Task: estimate the r2SCAN+rVV10 result for Ti3Al (0001) deposited on CrB (010), coincidence cell 2.
Answer: work of separation 5.21 J/m², shortest distance across 2.12 Å and contact potential -0.632 eV

Q: What does r2SCAN + spin-orbit coupling give for C24H22Cu2I2N4 (space group P-1)?
A: The valence spin splitting is 0.00 meV, the valence spin splitting coefficient α is 0.00 eV Å, the conduction spin splitting is 0.00 meV and the conduction spin splitting coefficient α is 0.00 eV Å.

Task: estimate the r2SCAN+rVV10 result for CsGaCl4 (space group Pnma).
Answer: volume 31.4 Å³ per atom
Experiment gives CsGaCl4 (Pnma) a volume of 32.73 Å³/atom (diffraction).

Q: What does TASK give for ordered Sc0.5Al0.5YN2 (space group P2/m)?
A: The hole mass (harmonic mean over directions) is 0.400 m_e.

Q: What does HSE06 hybrid DFT give for L10 FeNi?
A: The net magnetic moment is 1.80 μB per atom.
Experimentally, Fe0.5Ni0.5 (alloy, Fm-3m) has a saturation moment per atom of 1.56 μB (single crystal, 300 K, disordered, volume magnetization).

Q: What does r2SCAN + spin-orbit coupling give for holes in Ca2MgWO6 (space group P21/c) (remark: The holes are so heavy that they may hop rather than move in bands, which the calculation assumes)?
A: The Seebeck coefficient at 600 K (doping 1e+18 per cm³) is 888 μV/K, the Seebeck coefficient at 600 K (doping 1e+19 per cm³) is 690 μV/K, the Seebeck coefficient at 600 K (doping 1e+20 per cm³) is 492 μV/K and the Seebeck coefficient at 600 K (doping 1e+21 per cm³) is 296 μV/K.

Task: estimate the r2SCAN meta-GGA result for Na4V2O7 (space group P212121).
Answer: net magnetic moment 0.00 μB per atom

Task: estimate the r2SCAN meta-GGA result for Sr3WO6 (space group C2/m) (+1% biaxial strain in the (010) plane).
Answer: volume 15.1 Å³ per atom

Task: estimate the r2SCAN meta-GGA result for Ni3Ir (space group R-3m).
Answer: sizes of spin moments (with spin-orbit coupling, Ni) 0.87 μB, sizes of spin moments (with spin-orbit coupling, Ir) 0.36 μB and net spin moment (with spin-orbit coupling) 2.77 μB per formula unit

Task: estimate the r2SCAN meta-GGA result for RbGa(SeO4)2 (space group P-3).
Answer: field gradient Vzz (Rb) 4.59 ×10²¹ V/m², field gradient's asymmetry (Rb) 0.00, quadrupole coupling size (Rb) 14.8 MHz, highest NQR line (Rb) 7.42 MHz, field gradient Vzz (Ga) -0.66 ×10²¹ V/m² and field gradient's asymmetry (Ga) 0.00

Task: estimate the rMS-RPBEl result for Ti4W5 (space group P-3m1).
Answer: density of states within about 0.2 eV of the Fermi level 1.299 states/eV per atom

Task: estimate the r2SCAN meta-GGA result for TaRhZn (space group I4mm).
Answer: net magnetic moment 0.00 μB per atom

Task: estimate the r2SCAN meta-GGA result for a disordered solid solution of Ni0.75Ag2.25Pt (space group Pm-3m).
Answer: mean nearest neighbour distances (Ni–Ni) 2.65 Å, mean nearest neighbour distances (Ni–Ag) 2.82 Å, mean nearest neighbour distances (Ni–Pt) 2.73 Å, mean nearest neighbour distances (Ag–Ag) 2.82 Å and mean nearest neighbour distances (Ag–Pt) 2.83 Å

Task: estimate the r2SCAN meta-GGA result for Sc3HfZn8 (space group P3m1).
Answer: sizes of spin moments (with spin-orbit coupling, Hf) 0.57 μB and net spin moment (with spin-orbit coupling) 2.20 μB per formula unit

Task: estimate the r2SCAN + spin-orbit coupling result for As4Se3 (space group R-3m) (remark: The undoped crystal's own electrons and holes change the coefficient by 10 μV/K or more up to 10¹⁹ per cm³ at 300 K, up to 10²⁰ at 600 K and up to 10²⁰ at 900 K, and the second set's often at heavier doping and lower temperature too. Those values, of which some even have their sign reversed, hang on the gap, and on giving electrons and holes the same relaxation time. r2SCAN usually makes a gap too narrow. HSE06 gives these bands a gap of 0.14 eV).
Answer: undoped conductivity over relaxation time (a, 300 K) 1.4 ×10¹⁸ per Ω m s, undoped conductivity over relaxation time (a, 600 K) 7.5 ×10¹⁸ per Ω m s, undoped conductivity over relaxation time (a, 900 K) 16 ×10¹⁸ per Ω m s, undoped conductivity over relaxation time (c, 300 K) 1.5 ×10¹⁸ per Ω m s, undoped conductivity over relaxation time (c, 600 K) 5.9 ×10¹⁸ per Ω m s and undoped conductivity over relaxation time (c, 900 K) 11 ×10¹⁸ per Ω m s

Task: estimate the DFT-LDA result for the (110) surface of Mg4Sc3Ag (space group P4/mmm) (4.9 Å film).
Answer: work function 3.16 eV

Q: What does PBEsol+SOC give for zinc-blende LiF (space group F-43m)?
A: The volume is 10.0 Å³ per atom.
In experiments on LiF (Fm-3m), the volume is 8.17 Å³/atom (diffraction).

Q: What does r2SCAN+rVV10 give for CsLuS2 (space group P63/mmc)?
A: The band centre from the valence band top (filled shells, S 3p) is -1.58 eV.

Task: estimate the r2SCAN meta-GGA result for Hf4Ru2In5 (space group P2/m).
Answer: states at Fermi level with spin-orbit coupling 0.52 per eV per atom

Q: What does r2SCAN meta-GGA give for Ga2GeO5 (space group Pnnm)?
A: The lattice thermal conductivity in its best direction at 300 K by the Boltzmann equation in r2SCAN is 3.64 W/(m K).

Task: estimate the r2SCAN meta-GGA result for HfNiSn half-Heusler.
Answer: powder d 117 pm/V, largest d with pump and harmonic polarised alike 160 pm/V, refractive index 4.294 and Miller ratio 0.022 pm/V

Q: What does r2SCAN meta-GGA give for a neutral Ti-on-Pt antisite defect (Ti_Pt) in TiPtCuAl (space group F-43m) (32-atom cell)?
A: The density of states within about 0.4 eV of the Fermi level is 0.622 states/eV per atom.

Q: What does r2SCAN+rVV10 give for Nb(AsF6)F4 (space group P-1)?
A: The volume is 13.8 Å³ per atom.

Q: What does r2SCAN meta-GGA give for ScFeCo (space group Imma)?
A: The elastic constant (C11) is 203 GPa, the elastic constant (C12) is 60.7 GPa, the elastic constant (C13) is 103 GPa, the elastic constant (C22) is 238 GPa, the elastic constant (C23) is 107 GPa and the elastic constant (C33) is 191 GPa.

Q: What does r2SCAN+rVV10 give for Li2Mg3Ti5O3N5F2 (space group P4/mmm)?
A: The density is 4.36 g/cm³, the energy above competing phases is 53 meV/atom, the cohesive energy is 5.89 eV/atom and the states at Fermi level is 0.20 per eV per atom.

Task: estimate the r2SCAN meta-GGA result for Sr2YZrO6 (space group P21/c).
Answer: formation energy -3.27 eV per atom

Task: estimate the rVV10 result for CaAgSCl (space group R3m).
Answer: mean electron effective mass 0.33 electron masses

Q: What does r2SCAN shifted to the HSE06 gap + spin-orbit coupling give for Ag2Pb3Br8 (space group C2/m)?
A: The onset of direct absorption at 1 per μm is 3.07 eV, the calculated onset above band gap is 0.12 eV, the onset of direct absorption at 10 per μm is 3.40 eV, the direct absorption at 589 nm is 0.00 per μm and the efficiency of an ideal solar cell 0.5 μm thick by direct absorption is 3.8 %.

Task: estimate the r2SCAN meta-GGA result for BaPdO3 (space group P63cm).
Answer: volume 15.1 Å³ per atom

Q: What does r2SCAN+U give for CaMo2O4 (space group Pmmn) (at 300 K)?
A: The lattice thermal conductivity is 11 W/(m K), the isotopically pure lattice thermal conductivity is 11 W/(m K), the lattice thermal conductivity in 100 nm grains is 6.7 W/(m K), the lattice thermal diffusivity is 4.4 mm²/s, the isochoric heat capacity is 2.42 MJ/(m³ K) and the heat capacity weighted anharmonic linewidth percent of frequency is 1.0.

Q: What does r2SCAN+rVV10 with HSE06 band edges give for Te (10-10)/hexagonal Si3N4 (11-20)?
A: The valence offset (film less substrate) is 2.29 eV and the conduction offset (film less substrate) is -3.09 eV.

Task: estimate the r2SCAN meta-GGA result for Zr2NiIn5 (space group P42/mnm).
Answer: field gradient Vzz (Ni) 3.41 ×10²¹ V/m², field gradient's asymmetry (Ni) 0.07, quadrupole coupling size (Ni) 13.4 MHz and highest NQR line (Ni) 6.68 MHz